Simulation summary

Formula; Space group; System; lab value; Functional; Remark; Result
TaNiAs; Pnma; -; -; DFT (r2SCAN); -; mean ε2 over 800–2500 nm (interband only, no Drude term) 42
Mg2Rh; P-62m; -; -; DFT (r2SCAN); -; "unscreened intraband plasma energy 5.32 eV; lowest bare plasma energy over all polarisations 4.42 eV; energy of the lowest-lying plasmon 12.82 eV; localised surface plasmon Q factor (−ε_1/ε_2) for 633 nm light 0.21; solar absorptance of an opaque sample 39 %; visible light transmission (VLT) through a 10 nm film 27 %"
Hf6WZn5; Cmmm; -; -; DFT (r2SCAN); -; electronic density of states at the Fermi level N(E_F) 0.63 per eV per atom
U3Si; I4/mmm; starting from orthorhombic Fmmm; U3Si (I4/mcm): bulk modulus 101.8 GPa; DFT (PBEsol); -; incompressibility 162 GPa
Ta2Fe; P-3m1; -; -; DFT (r2SCAN); -; largest sphere-integrated spin magnetic moment 1.96 μB
Pd6SnBi2; I4mm; -; -; DFT (r2SCAN); -; "partial DOS of Pd 4d states at E_F per eV and Pd atom 0.25; partial DOS of Sn 5s states at E_F per eV and Sn atom 0.093; partial DOS of Sn 5p states at E_F per eV and Sn atom 0.22; partial DOS of Bi 6s states at E_F per eV and Bi atom 0.035; partial DOS of Bi 6p states at E_F per eV and Bi atom 0.57"
Li2In2STe3; C2; Si substituting for In, 1 in 8; -; DFT (r2SCAN); -; "a 13.60 Å; unit-cell parameter b 6.354 Å; lattice constant c 6.217 Å; mean distance between the dopant and its 4 nearest neighbours 2.566 Å; ΔV_atom/V_atom -1.126 %"
C9H8N2S5; P-1; -; -; r2SCAN+rVV10; -; electron effective mass 6.90 m₀
Sc8FeRu3Cd4; Pm-3m; -; -; DFT (r2SCAN); -; ΔE_f -0.40 eV atom⁻¹
Sr3In4; Immm; -; -; DFT (r2SCAN); -; "real permittivity ε′ at 633 nm -4.1; ε″(633 nm) 20"
CaAuInAl; Cmc21; -; -; DFT (r2SCAN); -; "aluminum 3p occupation number per atom 2.5; barycentre of the filled part of the Al 3p band referenced to the Fermi energy -2.96 eV"
CdBeO2; Pna21; -; -; DFT (r2SCAN); -; "elastic constant C11 202 GPa; elastic constant C12 129 GPa; elastic constant C13 87.5 GPa; elastic constant C22 243 GPa; elastic constant C23 131 GPa; elastic constant C33 279 GPa"
Na3LiSe2; P-4m2; -; -; hybrid DFT (HSE06); -; ΔE_f -1.20 eV atom⁻¹
BaMgS2; Pmmn; -; -; PET-MAD-S 1.6 (machine-learned potential); -; incompressibility 52 GPa
NaHF2; Pnnm; -; -; DFT (r2SCAN); -; "1D u_rms(Na) at 0 K 0.068 Å; 1D u_rms(H) at 0 K 0.126 Å; 1D u_rms(F) at 0 K 0.073 Å"
HfTa5N6; P-3m1; neutral N interstitial, 48-atom cell; -; hybrid DFT (HSE06); -; mean density of states in a window of roughly ±0.4 eV centred on E_F 0.225 states/eV per atom
C4H10N4S2; P-1; 4 GPa; -; HSE06+D3; -; theoretical smallest direct gap 4.585 eV
L10 MnGa(201) slab; -; -; -; DFT (r2SCAN); -; vacuum work function 4.30 eV
ordered W0.5Mo0.5Se2; P-6m2; Gd on the W site, at the chemical potential limit most favorable to the defect; -; r2SCAN+rVV10 with HSE06 band edges; further charges may be stable; defect formation energy at the valence band maximum (q = 0) 4.03 eV
CaYNi4In2; Pmm2; -; -; DFT (r2SCAN); -; "mean Bader basin volume V_Bader of Ca 13.5 Å³; mean Bader basin volume V_Bader of Y 16.0 Å³; mean Bader basin volume V_Bader of Ni 14.7 Å³; mean Bader basin volume V_Bader of In 27.0 Å³"
LiTiZr2O6; I4/m; lattice parameters set to LiTiPb2O6 values; -; DFT-LDA; -; net magnetic moment μ 0.00 μB per atom
AgPtAs; F-43m; -; -; DFT (PBEsol); -; lowest q = 0 optical phonon frequency ν_opt (minus sign if imaginary) 130.6 1/cm
Sr3BPO3; P63/mmc; lattice parameters set to Ba3BPO3 values; -; DFT (PBEsol); -; theoretical band-gap energy 1.61 eV
K2AuBr2Cl2; Cmmm; -; -; hybrid DFT (HSE06); -; volume 32.9 Å^3/atom